At the r2SCAN meta-GGA level, B2 ruthenium aluminide (-1.5% biaxial strain parallel to (111)) shows a computed band gap of 0.00 eV. As measured, unstrained RuAl (Pm-3m) has a band gap of 0 eV (metallic, no gap).
At the LDA (VWN) level, antifluorite lithium telluride (-1.2% strain applied along the [111] axis) shows a computed band gap of 2.29 eV.
According to DFT-LDA, a 2D sheet of S3 Se1 Sn1 Ti1 in No. 6 (2-layer-thick film) has a computed band gap of 0.00 eV.
At the HSE06 hybrid DFT level, B2NAs in P-4m2 (+3% uniaxial strain along [110], other dimensions held) shows a computed band gap of 0.68 eV.
According to HSE06 hybrid DFT, K2 S1 Se2 Ti1 in No. 15 has a computed band gap of 1.87 eV.
At the HSE06@PBE level, defect chalcopyrite zinc aluminum selenide shows a computed band gap of 3.22 eV. When it is measured, the band gap is 3.52 eV (13 K, optical energy gap).
According to HSE06 hybrid DFT, Al1 B2 Bi1 O6 in No. 5 has a computed band gap of 5.63 eV.
According to HSE06 hybrid DFT, ordered Zr0.5Ti0.5O2 in No. 7 has a computed band gap of 4.58 eV. As measured, Zr0.5Ti0.5O2 (alloy, Pbcn) has a band gap of 3.65 eV (diffuse reflectance at room temperature).
According to r2SCAN+rVV10, rhombohedral chromium(III) bromide has a computed band gap of 2.02 eV. When it is measured, the optical gap is 1.68 eV (4.2 K, optical absorption).
According to DFT (PBEsol), fluorite-type AuIn2 has a computed band gap of 0.00 eV. Experimentally, AuIn2 (Fm-3m) has a band gap of 0 eV (a metal, no gap).
At the r2SCAN meta-GGA level, Cu1 O4 Y1 Zn2 in No. 164 shows a computed band gap of 1.84 eV.
According to HSE06 hybrid DFT, Cs2LiLuI6 in Fm-3m has a computed band gap of 4.26 eV.
At the HSE06 hybrid DFT level, silver chloroplatinate in No. 162 shows a computed band gap of 1.86 eV.
According to HSE06 hybrid DFT, orthorhombic germanium monosulfide in No. 62 has a computed band gap of 1.71 eV. Experiment gives GeS (Pnma) a band gap of 1.65 eV (orthorhombic, direct).
At the DFT (PBE) level, sodium niobium oxide in No. 161 shows a computed band gap of 2.88 eV. When NaNbO3 (perovskite, Pbcm) is measured, the band gap is 3.3 eV.
At the HSE06@PBE level, Al1 As3 In2 in No. 119 shows a computed band gap of 1.01 eV.